First-principles data

DFT-r2SCAN run on molybdenum chromium iron silicide (Mo4CrFe3Si4) [Pm] (remark: the magnetic order is undecided) finished: site magnetic moment (max.) = 2.41 μ_B, magnetisation μ0M = 0.00 T, magnitude of the spin polarization at the Fermi level = 0.00 %, lowest energy among non-FM spin configurations, referenced to FM = -47 meV per magnetic atom
r2SCANh run on vanadyl molybdate (VMoO5) [Pnma] (remark: the magnetic order is undecided) finished: site magnetic moment (max.) = 0.67 μ_B, magnetisation μ0M = 0.13 T, lowest energy among non-FM spin configurations, referenced to FM = 0.0 meV per magnetic atom [experimental value: VMoO5 (P4/n): ordered moment = 0.41 μB (for V, 2 K, neutron powder diffraction)]